Compound & Symmetry & Case & Method & Remark & Result & experiment \\
\hline
Co3Al2Ga & P-3m1 & - & PET-OMAD-S (machine-learned potential) & - & mean linear thermal expansion coefficient at 300 K 10.37 10⁻⁶/K; mean Grüneisen parameter at 300 K 1.743; heat capacity at constant pressure at 300 K 134.34 J/(mol K); entropy at 298.15 K 142.56 J/(mol K) & - \\
orthorhombic Sc3Zr3In2 & Pmmm, orthorhombic & - & r2SCAN meta-GGA & - & energy above hull 44 meV/atom; cohesive energy 4.54 eV/atom; states at Fermi level 0.72 per eV per atom; unenhanced Sommerfeld coefficient 13.52 mJ/(mol K²); density 5.84 g/cm³ & - \\
orthorhombic SmYbSe3 & Cmcm, orthorhombic & - & r2SCAN+rVV10 & 4f levels left out & states at Fermi level 0.33 per eV per atom; unenhanced Sommerfeld coefficient 3.90 mJ/(mol K²); density 7.25 g/cm³; net moment without the 4f moments of Sm 0.00 μB per formula unit; formation energy with spin-orbit coupling -2.059 eV/atom & - \\
triclinic Mn5O9F & P1, triclinic & - & r2SCAN+U+rVV10 & - & isochoric heat capacity (50 K) 22 J/(mol K); isochoric heat capacity (100 K) 70 J/(mol K); isochoric heat capacity (200 K) 188 J/(mol K); isochoric heat capacity (298 K) 262 J/(mol K); isochoric heat capacity (600 K) 340 J/(mol K); isochoric heat capacity (1000 K) 362 J/(mol K) & - \\
chalcopyrite CuGaSe2 & I-42d & - & DFT (PBEsol) & - & mean linear thermal expansion coefficient at 300 K 7.778 10⁻⁶/K; mean Grüneisen parameter at 300 K 0.905; heat capacity at constant pressure at 300 K 95.00 J/(mol K); entropy at 298.15 K 144.84 J/(mol K) & linear thermal expansion coefficient 5 10⁻⁶/K (chalcopyrite, along c) \\
Hg4TeS3 & Pmn21 & - & r2SCAN+rVV10 & - & isochoric heat capacity (50 K) 97.6 J/(mol K); isochoric heat capacity (100 K) 144.0 J/(mol K); isochoric heat capacity (200 K) 180.0 J/(mol K); isochoric heat capacity (298 K) 190.4 J/(mol K); isochoric heat capacity (600 K) 196.8 J/(mol K); isochoric heat capacity (1000 K) 198.4 J/(mol K) & - \\
tetragonal Ta3W2V & P4/mmm, tetragonal & - & PBEsol+DMFT & - & electronic heat capacity coefficient γ 17.298 mJ/(mol K²) & - \\
monoclinic Ca3TiO5 & P2_1/m, monoclinic & - & PET-MAD, harmonic, on a structure that the potential relaxed and DFT didn't & - & ratio of the lowest phonon gap's upper edge to its lower (1 if there is no gap) by a learned potential 1.01; zero-point energy by a learned potential 62.2 meV per atom; vibrational entropy at 298 K by a learned potential 173.7 J/(mol K) & - \\
HfTaSi & - & (001) film, about 7 Å thick (on the ordered crystal's own axes), with Ti for the outermost Hf & PBEsol+DMFT & - & electronic heat capacity coefficient γ 6.438 mJ/(mol K²) & - \\
rhombohedral Zr5Ga2C3 & R-3m, rhombohedral & element: Ga & PBEsol, harmonic & - & ratio of the lowest phonon gap's upper edge to its lower (1 if there is no gap) by PBEsol 1.68; zero-point energy by PBEsol 54.0 meV per atom; vibrational entropy at 298 K by PBEsol 246 J/(mol K); mean frequency of Ga's vibrations by PBEsol 114 cm⁻¹; mean force constant of Ga by PBEsol 66 N/m; root-mean-square displacement of Ga along one axis at 0 K by PBEsol 0.0516 Å & - \\
wurtzite GaP & P63mc & - & DFT (PBEsol) & - & mean linear thermal expansion coefficient at 300 K 4.549 10⁻⁶/K; mean Grüneisen parameter at 300 K 0.623; heat capacity at constant pressure at 300 K 43.76 J/(mol K); entropy at 298.15 K 53.04 J/(mol K) & GaP (F-43m): Grüneisen parameter 0.76 (high-temperature value, thermal expansion), heat capacity 44.2 J/(mol K) (300 K); GaP (cubic, F-43m): standard entropy 52.3 J/(mol K) (298 K); GaP (zincblende, F-43m): linear thermal expansion coefficient 5.3 10⁻⁶/K (single crystal, 300 K, n-type, 1-8e16 cm-3) \\
cubic CaIn & Pm-3m, cubic & - & r2SCAN meta-GGA & - & isochoric heat capacity (50 K) 24.0 J/(mol K); isochoric heat capacity (100 K) 39.2 J/(mol K); isochoric heat capacity (200 K) 46.6 J/(mol K); isochoric heat capacity (298 K) 48.4 J/(mol K); isochoric heat capacity (600 K) 49.6 J/(mol K); isochoric heat capacity (1000 K) 49.8 J/(mol K) & - \\
rhombohedral Ba8Au3Zn & R-3m, rhombohedral & - & r2SCAN+rVV10 & - & energy above hull 55 meV/atom; cohesive energy 2.95 eV/atom; states at Fermi level 0.96 per eV per atom; unenhanced Sommerfeld coefficient 27.2 mJ/(mol K²); density 5.03 g/cm³; formation energy with spin-orbit coupling -0.369 eV/atom & - \\
TiAuIn & F-43m & - & r2SCAN meta-GGA & - & isochoric heat capacity (50 K) 24.3 J/(mol K); isochoric heat capacity (100 K) 50.4 J/(mol K); isochoric heat capacity (200 K) 67.2 J/(mol K); isochoric heat capacity (298 K) 71.1 J/(mol K); isochoric heat capacity (600 K) 73.8 J/(mol K); isochoric heat capacity (1000 K) 74.4 J/(mol K) & - \\
orthorhombic CoP & - & double counting: fixed, bands: r2scan, kelvin: 600 & r2SCAN+DMFT at 600 K with a fixed double counting & - & magnetic ions' share of the states at the poorer edge of the gap by DMFT, taken as 0 if there is no gap or a wide band sets it 0.00 %; electronic heat capacity coefficient by DMFT 2.8 mJ/(mol K²) & - \\
Pt2Ag3Au & P-3m1 & - & r2SCAN meta-GGA & - & energy above hull 14 meV/atom; cohesive energy 3.96 eV/atom; states at Fermi level 0.35 per eV per atom; unenhanced Sommerfeld coefficient 4.92 mJ/(mol K²); density 15.37 g/cm³; formation energy with spin-orbit coupling -0.059 eV/atom & - \\